With r2SCAN + SOC, we obtain for RbAuBr3 in C2/m (remark: The undoped crystal's own electrons and holes change the coefficient by 10 μV/K or more up to 10¹⁹ per cm³ at 600 K and up to 10²⁰ at 900 K, and the second set's often at heavier doping and lower temperature too. Those values, of which some even have their sign reversed, hang on the gap, and on giving electrons and holes the same relaxation time. r2SCAN usually makes a gap too narrow. HSE06 gives these bands a gap of 0.76 eV) a undoped Seebeck coefficient with scattering by density of states (300 K) of -232 μV/K, a undoped Seebeck coefficient with scattering by density of states (600 K) of -250 μV/K and a undoped Seebeck coefficient with scattering by density of states (900 K) of -205 μV/K.

With r²SCAN, we obtain for HoCu4Ag in F-43m an electron phonon coupling lambda of 0.32, a three lowest branches share of lambda of 22 %, a superconducting temperature without 4f moments of 0.00 K, a superconducting temperature anisotropic without 4f moments of 0.00 K, a Sommerfeld coefficient with phonon enhancement of 11 mJ/(K² mol of formula units) and a states of both spins at Fermi level of 0.59 per eV per atom.

With r2SCAN+rVV10, we obtain for tetragonal ZrO2(001) with a tetragonal Bi2O2Te(112) overlayer a work of separation of 0.57 J/m² and a shortest distance across of 2.32 Å.

Calculations on VRh3In2 in P4/mmm with r²SCAN yield a quadrupole coupling size (In) of 97.7 MHz and a highest NQR line (In) of 16.3 MHz.

With r2SCAN+rVV10 with HSE06 band edges, we obtain for single-layer PtTe2 supported on HfN(100) (remark: the sheet didn't stay whole; this method failed a lab check: a barrier's change between two contacts, against spectra) an electron barrier of 0.712 eV and a hole barrier of -0.0611 eV.

With HSE, we obtain for Y6As2Sb3Bi in C2/m (under biaxial strain of -1.5% in the (001) plane) a calculated band gap of 0.00 eV.

With HSE06+D3, we obtain for CdI2-type HfSe2 a calculated band gap of 1.14 eV. Experiment gives HfSe2 (P-3m1) a band gap of 1.22 eV (CdI2-type layered hexagonal, single crystal, 300 K, optical absorption).

With r²SCAN, we obtain for Ni7AlSi2 in I4/mmm an absorption of a small sphere in water (400 to 700 nm) of 21 μm²/μm³ and an absorption of a small sphere in water (700 to 1350 nm) of 3.8 μm²/μm³.

With r2SCAN+rVV10, we obtain for Ba3AlP3 in Cmce (300 K) a lattice thermal conductivity within one 100 nm grain (a) of 1.0 W/(m K), a lattice thermal conductivity within one 100 nm grain (b) of 1.1 W/(m K) and a lattice thermal conductivity within one 100 nm grain (c) of 1.0 W/(m K).

With r²SCAN, we obtain for Sc2Zr3N4 in P-3m1 (remark: the magnetic order is undecided) a net moment of 0.05 μB/atom.

Calculations on ordered AgInS1.5Te0.5 in C2 with GGA-PBEsol yield an energy of formation of -0.36 eV/atom.

Calculations on Cs2Pu2Cl7 in Cmmm with r2SCAN+U yield a mean Bader basin volume (Cs) of 38.7 Å³, a mean Bader basin volume (Pu) of 22.6 Å³ and a mean Bader basin volume (Cl) of 33.7 Å³.